Calculated properties

crystal & space group & case & experimental value & method & remark & result \\
\hline
monoclinic Sn$_{4}$Ge$_{2}$Se$_{3}$Te$_{3}$ & P2/m, No. 10 & biaxial ε$_{∥}$ = +0.5%, (001) plane & - & r2SCAN meta-GGA & - & energy relative to the unstrained cell 0.269 meV/atom; mean in-plane stress, positive in tension 0.387 GPa \\
monoclinic CoCl$_{2}$·2H$_{2}$O & C2/m, No. 12 & - & - & HSE06 hybrid DFT & - & calculated least direct gap 4.71 eV \\
CaMgPt2Ge2 & P-3m1 & - & - & r2SCAN meta-GGA & - & field gradient Vzz (Ca) -0.66 ×10²¹ V/m²; field gradient's asymmetry (Ca) 0.00; quadrupole coupling size (Ca) 0.654 MHz; highest NQR line (Ca) 0.140 MHz; field gradient Vzz (Mg) 0.84 ×10²¹ V/m²; field gradient's asymmetry (Mg) 0.00 \\
orthorhombic SrAu$_{2}$SiS$_{4}$ & I222, No. 23 & - & - & r²SCAN+rVV10 & - & elastic constant (C44) 5.7 GPa; elastic constant (C55) 15.1 GPa; elastic constant (C66) 10.1 GPa \\
tetragonal UAl$_{2}$Si & P4/mmm, No. 123 & - & - & r2SCAN meta-GGA & - & nearest neighbours (Al–Al) 2.91 Å; nearest neighbours (U–Si) 2.91 Å \\
hexagonal Ti$_{6}$SnN$_{3}$ & P6$_{3}$/mmc, No. 194 & - & - & r²SCAN+rVV10 & - & work of adhesion to MgO(001) by r2SCAN+rVV10 0.93 J/m²; wetting ratio with MgO(001) by r2SCAN+rVV10 0.21 \\
rock-salt SrO & - & strontium vacancy (V$_\text{Sr}$) diffusion, q=-2 & - & HSE06 hybrid DFT & not checked against measurements & migration barrier (one hop, over the shortest distance, 3.65 Å) 1.74 eV \\
rhombohedral MgHfN$_{2}$ & R$\bar{3}$m, No. 166 & - & - & r2SCAN meta-GGA & - & lowest optical phonon at the zone centre (negative if imaginary) 156.5 cm⁻¹; mean lattice thermal conductivity at 300 K 19.29 W/(m K); lattice thermal conductivity across the c axis at 300 K 22.36 W/(m K); lattice thermal conductivity along the c axis at 300 K 13.17 W/(m K); mean lattice thermal conductivity at 300 K with a single isotope of each element 19.62 W/(m K) \\
monoclinic Rb$_{3}$K$_{2}$PuO$_{6}$ & C2/m, No. 12 & - & - & r²SCAN+U & - & field gradient Vzz (K) 3.92 ×10²¹ V/m²; field gradient's asymmetry (K) 0.08; quadrupole coupling size (K) 5.72 MHz; highest NQR line (K) 2.86 MHz \\
trigonal HgSnSe & P3m1, No. 156 & - & - & r²SCAN+rVV10 & - & resistivity times mean free path along worst axis 114 ×10⁻¹⁶ Ω m² \\
rhombohedral La$_{2}$YRhO$_{6}$ & R$\bar{3}$, No. 148 & - & - & r2SCAN meta-GGA & - & density 6.82 g/cm³; energy above competing phases 51 meV/atom; cohesive energy 6.48 eV/atom \\
trigonal Rb$_{2}$Al$_{2}$Sb$_{2}$O$_{7}$ & P$\bar{3}$m1, No. 164 & positive charge carriers (holes) & - & r²SCAN + spin-orbit coupling & - & Seebeck coefficient at 300 K (doping 1e+18 per cm³) 755 μV/K; Seebeck coefficient at 300 K (doping 1e+19 per cm³) 557 μV/K; Seebeck coefficient at 300 K (doping 1e+20 per cm³) 358 μV/K; Seebeck coefficient at 300 K (doping 1e+21 per cm³) 159 μV/K \\
hexagonal LaPt$_{2}$In & P6$_{3}$/mmc, No. 194 & - & - & r2SCAN meta-GGA & - & unscreened plasma energy of free electrons 4.65 eV; least unscreened plasma energy over polarisations 3.89 eV; lowest plasmon 12.08 eV; plasmonic quality −ε1/ε2 at 633 nm 0.39; sunlight absorbed by an opaque piece 40 %; daylight through a 10 nm film 39 % \\
β-SnSe & - & +1% [001] uniaxial strain & unstrained SnSe (Fm-3m): volume = 27.27 Å³/atom (diffraction) & r²SCAN+rVV10 & - & volume 26.7 Å³ per atom \\
cubic Mg$_{3}$ZnO$_{4}$ & P$\bar{4}$3m, No. 215 & nitrogen-on-oxygen substitution (N$_\text{O}$), in the growth limit that most favours this defect & - & r²SCAN with HSE06 band edges & - & formation energy with Fermi level at valence band top (charge +2) 1.67 eV; formation energy with Fermi level at valence band top (charge 0) 3.29 eV; formation energy with Fermi level at valence band top (charge -1) 6.16 eV \\
cubic LiPd$_{2}$Sn & Fm$\bar{3}$m, No. 225 & - & - & r2SCAN meta-GGA & - & states at Fermi level with spin-orbit coupling 0.38 per eV per atom \\
monoclinic Y$_{4}$N$_{2}$S & C2/m, No. 12 & - & - & r2SCAN meta-GGA & - & mean Bader basin volume (Y) 18.0 Å³; mean Bader basin volume (N) 17.1 Å³; mean Bader basin volume (S) 26.4 Å³ \\
TaB$_{2}$ (10$\bar{1}$2) [P6/mmm] on top of Ba$_{2}$ZrS$_{4}$ (001) [I4/mmm] & - & - & - & r²SCAN+rVV10 & this method failed a lab check: work of separation & work of separation 1.60 J/m² \\
monoclinic Cs$_{2}$CeAcS$_{4}$ & P2/m, No. 10 & - & - & r²SCAN+rVV10 & - & calculated band gap 0.85 eV \\
monoclinic Li$_{2}$ScNpTe$_{4}$ & P2/m, No. 10 & 237Np Mössbauer parameters & - & r²SCAN+rVV10 & - & isomer shift against NpAl2 (Np) 22 mm/s \\
orthorhombic RbGdMnSe$_{3}$ & Cmcm, No. 63 & - & - & r2SCAN meta-GGA & - & Curie Weiss temperature -152 K \\
tetragonal Mn$_{2}$Co$_{5}$SiB$_{2}$ & P4/mbm, No. 127 & - & - & r2SCAN meta-GGA & - & volume 9.8 Å³ per atom \\
orthorhombic Y$_{2}$Cu$_{2}$O$_{5}$ & Pna2$_{1}$, No. 33 & - & - & r2SCAN meta-GGA & - & mean phonon frequency (Y) 185 cm-1; mean phonon frequency (Cu) 205 cm-1; mean phonon frequency (O) 410 cm-1 \\
trigonal Ge$_{2}$Nb$_{2}$N$_{5}$ & P$\bar{3}$m1, No. 164 & - & - & r2SCAN meta-GGA & - & volume 11.8 Å³ per atom \\
post-aragonite BaCO$_{3}$ & - & electron trapped by its own lattice distortion & - & r2SCAN meta-GGA & - & trapping energy 1.50 eV; level below conduction band 3.90 eV; distortion energy 2.40 eV; hopping barrier 0.78 eV \\
orthorhombic Zr$_{2}$(PO$_{4}$)$_{3}$ & Pbcn, No. 60 & - & - & HSE06 hybrid DFT & - & sizes of the largest moments within atomic spheres (O) 0.11 μB \\
trigonal ZrHf$_{2}$S$_{2}$Se$_{4}$ & P3m1, No. 156 & - & - & r²SCAN+D3(BJ) & - & lowest optical phonon at the zone centre (negative if imaginary) 18.03 cm⁻¹ \\
Rb2FeCl2F2 & C2/m & - & - & r²SCAN+U shifted to the HSE06 gap & - & refractive index at long wavelengths 1.61; electronic permittivity 2.60; refractive index at 589 nm 1.63; birefringence at long wavelengths 0.046; birefringence at 589 nm 0.052; Abbe number 46 \\
tetragonal BaPd$_{2}$InGe & P4/nmm, No. 129 & - & - & r2SCAN meta-GGA & - & reflectance (450 nm) 36 %; reflectance (550 nm) 63 %; reflectance (633 nm) 61 %; reflectance (650 nm) 61 % \\
Tb2Pt9Ge3 & C2/c & - & - & r2SCAN meta-GGA & 4f levels left out & calculated band gap 0.00 eV \\
monoclinic MnGa$_{2}$Br$_{4}$Cl$_{4}$ & C2/m, No. 12 & - & - & r²SCAN+U+rVV10 & - & energy above hull 5 meV/atom; density 3.53 g/cm³ \\
monoclinic Sm$_{2}$TmIn$_{3}$Te$_{6}$ & C2/m, No. 12 & - & - & HSE06 hybrid DFT & 4f levels left out & calculated band gap 0.15 eV \\